According to lab measurements, C5H5ON5 (P21/c, 64 atoms per cell, 293 K, diffraction) has a volume of the conventional unit cell of 611.2 Å³.
In the laboratory, TbB2 (P6/mmm, Z = 1, diffraction) shows a volume of the conventional unit cell of 36.59 Å³.
In the laboratory, LaFePO (ZrCuSiAs structure, P4/nmm, Z = 2) shows a volume of the conventional unit cell of 133.8 Å³.
According to lab measurements, Bi3B5O12 (Pnma, Z = 4, diffraction) has a volume of the conventional unit cell of 937.8 Å³.